DFT results

Compound, Space group, Case, Method, Remark, Result, experimental value
Ag1 O5 P1 Zr1, "C2/c, no. 15", -, DFT-r2SCAN, -, average electron effective mass 0.55 m_e, -
Cu1 Hf1 K1 S3, "Cmcm, no. 63", "titanium atom occupying a hafnium lattice site (TiHf), 1 in 6", DFT-PBEsol, -, theoretical largest gap near EF 0.263 eV; theoretical highest occupied to lowest unoccupied eigenvalue gap 0.263 eV, "Cu1 Hf1 K1 S3 (Cmcm): optical gap 1.7 eV (roughly, at an unstated temperature, by diffuse reflectance, on a powder)"
Mg1 Ni1 Si1, "P4/nmm, no. 129", -, DFT-r2SCAN, -, DOS at the Fermi level 0.49 per eV per atom, -
Ag1 Ba1 Sn1, "P63/mmc, no. 194", -, DFT-r2SCAN, -, occupation n_5p per Sn atom 3.7; DOS-weighted average of E − EF over occupied Sn 5p states -1.24 eV, -
Co2 Sn3, "P63/mmc, no. 194", -, DFT-r2SCAN, -, density of states at the Fermi energy including spin-orbit interaction 0.34 per eV per atom, -
As4 Cu1 Ge2 In1, "I-4, no. 82", -, DFT-r2SCAN, -, total magnetic moment per atom 0.00 Bohr magnetons per atom, -
Ag2 F4 Na1, "I41/amd, no. 141", -, DFT-r2SCAN, -, DOS at the Fermi level 0.21 per eV per atom, -
AuC3NH5Cl, P21/m, -, r2SCAN+rVV10, -, Vzz(Cl) 16.3 ×10²¹ V/m²; Cl quadrupolar asymmetry parameter ηQ 0.02, -
Ge1 P1 V6, "Pm-3, no. 200", -, DFT-r2SCAN, -, occupation n_3p per P atom 3.8; DOS-weighted average of E − EF over occupied P 3p states -4.82 eV, -
Hf1 Ni4 Si4 Zr2, "Immm, no. 71", -, DFT-r2SCAN, -, lightness (L*) 75; color coordinate a* 1; b* coordinate in CIELAB colour space 2; C* (CIELAB color) 2, -
Fe1 Rh1 Ti2, "P4/mmm, no. 123", -, DFT-r2SCAN, -, Im ε_inter at ħω = 0.5 eV 43; Im ε_inter at ħω = 0.75 eV 35; Im ε_inter at ħω = 1 eV 30; Im ε_inter at ħω = 1.25 eV 29; Im ε_inter at ħω = 1.5 eV 29; Im ε_inter at ħω = 2 eV 23, -
K1 Na1 Nd1 O5 Ta1, "P4/nmm, no. 129", valence-band holes, r2SCAN + SOC, -, thermoelectric power (TEP) at 900 K with doping of 1e+18 per cubic centimetre 734 uV/K; thermoelectric power (TEP) at 900 K with doping of 1e+19 per cubic centimetre 536 uV/K; thermoelectric power (TEP) at 900 K with doping of 1e+20 per cubic centimetre 340 uV/K; thermoelectric power (TEP) at 900 K with doping of 1e+21 per cubic centimetre 159 uV/K, -
filled skutterudite PrRu4P12, -, -, RPBE, -, rigidity modulus μ of the isotropic aggregate 97.7 GPa; isotropic Young's modulus 242 GPa; ν_iso 0.241; C11 281 GPa; C12 93.0 GPa; C13 93.0 GPa, -
Hf1 Ir1 Mg1 Rh1, "F-43m, no. 216", -, DFT-HSE06, without LO-TO splitting, ω_max(Γ) 307 cm⁻¹, -
MgZr3N, Pm-3m, -, DFT-r2SCAN, -, theoretical Eg 0.00 eV, -
CuHg2AlS4, I-4, -, DFT-r2SCAN, -, ε_inf 8.45; phonon contribution to the static permittivity 7.91; refractive index 2.91; optical birefringence 0.125; sub-gap reflectivity R 0.238; electronic polarisability 29.7 Å³ per formula unit, -
Cs4HgGa2GeTe8, Cc, -, DFT-r2SCAN, -, total magnetic moment per atom 0.00 Bohr magnetons per atom, -
Ag1 Ca1 Cl1 Se1, "R-3m, no. 166", -, optB88-vdW, doubtful: it relaxed to a cell whose proportions differ from the given one's by over 8%, C13 39.14 GPa; C33 38.92 GPa; C44 29.02 GPa; isotropic Poisson ratio (VRH) 0.332, -
Ba1 Br6 Hg1 Np1, "P312, no. 149", -, r2SCAN+rVV10 shifted to the HSE06 gap, -, theoretical excess of the optical onset over the energy gap 0.15 eV; direct absorption edge (α = 10 μm⁻¹) 1.36 eV; direct contribution to the absorption coefficient at 589 nm 0.32 per μm; ideal solar conversion efficiency of a 0.5 micron thick PV cell without phonon-assisted absorption 15.6 %, -
RhSnS4, P2/m, -, r2SCAN+rVV10, -, E_f -0.46 eV atom⁻¹, -
rock-salt SrO, Fm-3m, -, r2SCANh, -, E_f -2.97 eV atom⁻¹, "formation enthalpy -3.068 eV/atom (NaCl type, 298 K)"
Al2O3 glass, -, "nickel atom occupying an aluminum site (NiAl), mean over sites", DFT-HSE06, this method missed its lab check; a learned potential made the glass; only 1 of 6 sites gave a value, "vertical (Franck–Condon) 0 → +1 transition level above the VBM -0.21 eV; 0 → +1 charge transition level below the conduction band bottom, atoms fixed in the relaxed structure of charge state 0 5.76 eV", -
Ga2Te5, I4/m, -2.4% uniaxial strain along [001], DFT-r2SCAN, -, volume per atom 32.5 Å³ per atom, -
Ca2GaGeN, P21/m, at 600 K, DFT-r2SCAN, -, 50% thermal conductivity accumulation frequency 49 cm⁻¹; 90% thermal conductivity accumulation frequency 120 cm⁻¹, -
Cs2 F4 Ge1, "P21/m, no. 11", -, DFT-HSE06, -, theoretical smallest direct gap 5.90 eV; theoretical band gap with SOC 5.84 eV, -
ordered MgTe0.5Se0.5, "P3m1, no. 156", -, r2SCAN and r2SCAN+rVV10, signs depend on the cell's orientation, 33 component of the linear electro-optic tensor r -0.96 pm/V; 13 component of the linear electro-optic tensor r -0.29 pm/V; 22 component of the linear electro-optic tensor r 0.21 pm/V; 51 component of the linear electro-optic tensor r -0.16 pm/V, -
Ag2 Cu1 Pt3, "P-3m1, no. 164", -, DFT-r2SCAN, without LO-TO splitting, ω_max(Γ) 236 cm⁻¹, -
Zn2GaCr3Se8, R-3m, -, DFT-r2SCAN, -, ⟨μ_spin(Cr)⟩ including induced moments 3 μB, -
Nb4InC2Bi, P-6m2, -, DFT-r2SCAN, -, density of states at the Fermi energy including spin-orbit interaction 0.42 per eV per atom, -
disilicon dinitride oxide (010) (Cmc21) with an iridium oxide (100) (P42/mnm) overlayer, -, -, r2SCAN+rVV10, this method failed a lab check: work of separation, interface separation energy 2.43 J m-2, -
La8CuAg2, C2/m, -, DFT-r2SCAN, -, ⟨q_Bader⟩(La) 0.64 e; ⟨q_Bader⟩(Cu) -1.68 e; ⟨q_Bader⟩(Ag) -1.74 e, -
CaPtSi, P4/nmm, -, MACE-MPA-0 (machine-learned potential), -, minimum optical phonon frequency ω_min at the Γ point (imaginary modes negative) 71.42 cm⁻¹, -